When CoRh2Zn (P4/mmm, #123) is calculated with r2SCAN, the optical reflectivity R at 450 nm is 62 %, the optical reflectivity R at 550 nm is 62 %, the optical reflectivity R at 633 nm is 64 % and the optical reflectivity R at 650 nm is 65 %.

When Zr2Se (P4/nmm, #129) is calculated with r2SCAN, the bulk modulus K is 91 GPa.

We ran r2SCAN+U+rVV10 on Co2MnO6 (Cmce, #64) and found that its electric field gradient (EFG) Vzz at cobalt nuclei is 12.9 ×10²¹ V/m², its Co quadrupolar asymmetry parameter ηQ is 0.06, its magnitude of CQ(Co) is 131 MHz, its frequency of the uppermost Co NQR line is 28.1 MHz, its electric field gradient (EFG) Vzz at manganese nuclei is 2.45 ×10²¹ V/m² and its Mn quadrupolar asymmetry parameter ηQ is 0.07.

When ferric sulfate (Fe2(SO4)3) (R-3, #148) is calculated with r2SCAN+U, the effective mass of holes in the a–b plane is 16 m₀ and the effective mass of holes in the c direction is 8.9 m₀.

We ran r2SCAN on Ti3B2 (Cmmm, #65) and found that its formation energy is -0.7 eV/atom.

We ran r2SCAN on Sr6Ni2Ag (Immm, #71) and found that its theoretical VBM–CBM gap is 0.0 eV.

When Ca2Br3Cl (P-3m1) is calculated with r2SCAN+rVV10, the average volume per atom is 31 A^3/atom.

We ran perturbation theory (r2SCAN) on MgCd2Se2S (Cmc2_1, #36) and found that its electronic relative permittivity εel provided to AMSET is 5.3.

We ran r2SCAN on TmIn (Pm-3m, #221) and found that its optical reflectivity R at 450 nm is 66 %, its optical reflectivity R at 550 nm is 61 %, its optical reflectivity R at 633 nm is 61 % and its optical reflectivity R at 650 nm is 62 %.

We ran HSE06 on a (110)-oriented surface of Rb2CdZn2O4 (C2/m, #12) (slab thickness = 9.8 Å) (remark: doubtful: the cells may differ in a second way, such as a distortion that only some of them made, so their differences needn't come from the stated change) and found that its theoretical VBM–CBM gap is 3.1 eV.

When NaAlSiO4 (I-4, #82) is calculated with r2SCAN, the average volume per atom is 13 A^3/atom. Experiment gives NaAlSiO4 (P32) a volume of 13.44 Å³/atom (300 K, diffraction).

When In24CrAs7Te24 (Cm) is calculated with r2SCAN+rVV10, the ρ_calc is 5.72 g/cm3, the energy above the lowest-energy combination of other phases is 73 meV atom⁻¹, the atomisation energy per atom is 3.00 eV/atom and the electronic DOS g(EF) is 0.00 per eV per atom.